## Ga₃ZnSc₄ [Pmm2]
r2SCAN results
volume per atom: 19.4 A^3/atom

## PbSnSeTe [P6₃mc]
BEEF-vdW results
volume per atom: 42.9 A^3/atom

## H₄O₅S [P2₁/c]
r²SCAN+rVV10 results
volume per atom: 9.2 A^3/atom
experiment: volume = 9.63 Å³/atom (160 K, diffraction)

## beta-Y₂Si₂O₇ [C2/m]
r2SCAN results
volume per atom: 13.0 A^3/atom
experiment: volume = 12.92 Å³/atom (280 K, diffraction)

## MoRa₂O₅ [P1]
HSE06 results
volume per atom: 21.2 A^3/atom

## Al₂₀Ga₆NiNa₂O₄₁ [C2/m]
r2SCAN results
volume per atom: 9.8 A^3/atom

## L10 PtFe [P4/mmm]
MEAM (force field) results
volume per atom: 13.3 A^3/atom
experiment: volume = 13.80 Å³/atom (diffraction)

## Ni₄ZrGe₂ [P4₂/mnm]
r2SCAN results
volume per atom: 13.2 A^3/atom